{"formula": "zinc tungsten oxide", "sg": "C2/m", "case": "no spin", "xc": "r2SCAN", "D_calc [g/cc]": 6.76, "cohesive energy (E_coh) [eV/atom]": 5.58, "experimental value": "ZnWO4 (P2/c): density = 7.8 g/cm³ (experimental density)"}
{"formula": "BaBeGeO4", "sg": "I-4", "xc": "r2SCAN", "ΔE vs. competing phases [meV per atom]": 11}
{"formula": "BF₄Ga", "sg": "Pbcn", "xc": "HSE06", "calculated band gap [eV]": 6.12}
{"formula": "zinc blende boron monophosphide", "sg": "F4̄3m", "case": "-1.5% biaxial strain in the (111) plane", "xc": "r2SCAN", "m_h* (harmonic average over directions) [m0]": 0.265}
{"formula": "plumbous oxide", "case": "2D sheet, +3% uniaxial strain in its plane, at right angles to a shortest lattice vector", "xc": "PBE", "average nearest-neighbor distance [Å]": 2.340, "thickness between the outermost atoms [Å]": 2.380, "shortest O–neighbor distance in the first coordination shell [Å]": 2.340, "maximum first-shell bond length around oxygen [Å]": 2.376, "in-plane strain perpendicular to the loading direction [%]": -2.939}
{"formula": "SSeZr", "sg": "C2/m", "xc": "PBE+D3(BJ)", "a-axis lattice constant [Å]": 13.35, "unit cell dimension b [Å]": 3.686, "length of lattice vector c [Å]": 6.378}
{"formula": "Au₄Ca₅", "sg": "P2₁/c", "xc": "r2SCAN", "atomic volume [A^3/atom]": 26.2, "experimental value": "volume = 26.10 Å³/atom (diffraction)"}
{"formula": "wurtzite magnesium selenide", "sg": "P6₃mc", "case": "+2% biaxial strain in the (0001) plane", "xc": "PBEsol", "atomic volume [A^3/atom]": 26.6}
{"formula": "NaO₄ScTl₄", "sg": "I4̄", "xc": "r2SCAN", "m_p* (large electron polaron) [m0]": 0.944, "Fröhlich coupling constant for electrons": 1.97, "E_b of the large electron polaron [meV]": 68.9, "mean longitudinal optical phonon energy ħω_LO [meV]": 34, "ε_∞ (polaron model input)": 5.76, "static dielectric constant ε_0 in the Fröhlich polaron model": 17.1}
{"formula": "geikielite (magnesium titanium trioxide)", "xc": "HSE06", "ΔH_f [eV/atom]": -3.10, "experimental value": "formation enthalpy = -1570 kJ/mol (298 K, Kubaschewski's thermochemical tables)"}
{"formula": "AuGdSi", "sg": "P6₃/mmc", "xc": "r2SCAN", "ΔH_f [eV/atom]": -0.88}
{"formula": "AlEuF₆Li", "sg": "F4̄3m", "xc": "r2SCAN+rVV10", "maximum on-site magnetic moment [μ_B]": 6.86, "μ_0M [T]": 0.76, "magnetic energy difference ΔE = E_other − E_FM (lowest-energy other order) [meV per magnetic atom]": 1}